DFT results

compound & symmetry & case & theory & result & experiment \\
\hline
Ti$_{2}$CSe & P6$_{3}$/mmc, No. 194 & - & PBEsol & resistivity at 300 K 18.0 μΩ cm & - \\
lithium antimonide & Fm$\bar{3}$m, No. 225 & +1.6% biaxial strain in the (001) plane & LDA & hole mass (harmonic mean over directions) 0.274 m_e; energy relative to the unstrained cell 1.247 meV/atom; mean in-plane stress, positive in tension 0.766 GPa & - \\
antimony pentoxide & Cc, No. 9 & - & PBEsol & bulk modulus 31 GPa; shear modulus 15 GPa; Young's modulus 39 GPa & - \\
HgY$_{2}$S$_{4}$ & Fd$\bar{3}$m, No. 227 & - & HSE06 & calculated least direct gap 1.25 eV; calculated band gap with spin-orbit coupling 1.22 eV & - \\
cadmium chloride(201) slab & C2/m, No. 12 & against: Si & HSE06, with the vacuum from r2SCAN+rVV10 & surface ionisation energy by HSE06 9.35 eV; surface electron affinity by HSE06 4.94 eV & - \\
Sc$_{2}$CO & R$\bar{3}$m, No. 166 & - & HSE06 with spin-orbit coupling & inversion energy by HSE06 (negative if inverted) 1.00 eV; band gap by HSE06 with spin-orbit coupling 0.38 eV; topological band gap by HSE06 0.00 eV & - \\
Zn$_{2}$CdO$_{3}$ & Cm, No. 8 & - & PBEsol & volume 13.2 Å³ per atom & - \\
mercury sulfide & P6$_{3}$/mmc, No. 194 & - & PET-OMAD-S (machine-learned potential) & volume 20.8 Å³ per atom & HgS (F-43m): volume 25.05 Å³/atom (diffraction) \\
CsHBr$_{2}$ & Immm, No. 71 & - & r2SCAN+rVV10 & net magnetic moment 0.00 μB per atom & - \\
beta-copper(I) iodide & P$\bar{3}$m1, No. 164 & - & HSE06 & volume 30.4 Å³ per atom & CuI (F-43m): volume 29.08 Å³/atom (diffraction) \\
Cd$_{2}$Mg$_{6}$Sr & P4/mmm, No. 123 & - & r2SCAN with the coupling to phonons & Sommerfeld coefficient γ in r2SCAN 12.12 mJ/(mol K²) & - \\
Zr$_{2}$SrBaO$_{6}$ & P4/mmm, No. 123 & +1.5% biaxial strain in the (001) plane, other dimensions held & PBEsol & calculated smallest direct gap 3.388 eV & - \\
Cs2PdI2Br4 & I4/mmm & - & r2SCAN+rVV10 & density 4.99 g/cm³; energy above competing phases 11 meV/atom; cohesive energy 2.76 eV/atom & - \\
ordered Mo$_{0.5}$W$_{0.5}$ & P3m1, No. 156 & - & PET-OMAD-S (machine-learned potential) & formation energy 0.43 eV per atom & - \\
VMoC & P3m1, No. 156 & - & r²SCAN & volume 11.6 Å³ per atom & - \\
SrGaGeH & P3m1 & - & HSE06 & calculated least direct gap 1.23 eV; density 4.98 g/cm³; energy above competing phases -53 meV/atom & - \\
PdGd$_{2}$BaO$_{5}$ & P4/mbm, No. 127 & - & PBE & largest atomic moment 6.77 μB; magnetisation 0.00 T; lead of parallel spins over the best other order -4 meV per magnetic atom & - \\
CoSO & P3m1, No. 156 & free-standing 2D crystal, 2 layers & rev-vdW-DF2 & cleavage energy 0.67 J/m² & - \\
LiC & Immm, No. 71 & - & GW (G₀W₀@PBEsol) & calculated band gap 5.41 eV & - \\
sodium sulfate-V & - & - & r²SCAN & formation energy -1.97 eV per atom & formation enthalpy -1384.5 kJ/mol (298 K) \\
InGa$_{2}$P$_{3}$ & P3m1, No. 156 & - & r²SCAN & mean electron effective mass 0.11 electron masses & - \\
NiSi$_{3}$P$_{4}$ & C2, No. 5 & - & PBE & density 3.12 g/cm³; energy above competing phases 35 meV/atom; cohesive energy 4.27 eV/atom; states at Fermi level 0.03 per eV per atom & - \\
Ga4TeSeS2 & - & sheet & r²SCAN & energy of mixing from Ga2SeS and Ga2TeS as such sheets 2.665 meV/atom & - \\
NbBiK$_{2}$O$_{6}$ & Pmm2, No. 25 & - & MACE-MPA-0 (machine-learned potential) & lowest optical phonon at the zone centre (negative if imaginary) -169.3 cm⁻¹ & - \\